{"compound": "AlCaO4Y(101)", "space_group": "I4mm", "method": "DFT (r2SCAN)", "surface energy per unit area [J m-2]": 1.53}
{"compound": "cubic perovskite F3KZn", "method": "HSE06+D3", "rigidity modulus μ of the isotropic aggregate [GPa]": 40.2, "polycrystalline Young's modulus E [GPa]": 104, "ν (polycrystalline)": 0.292, "c11 [GPa]": 144, "c12 [GPa]": 52.7, "c13 [GPa]": 52.7, "expt.": "shear modulus 39.2 GPa (Voigt average of measured elastic constants), Poisson's ratio 0.289 (perovskite, 295 K, Hill average of measured single-crystal constants, ultrasonic pulse), C11 134.5 GPa, C12 52.7 GPa"}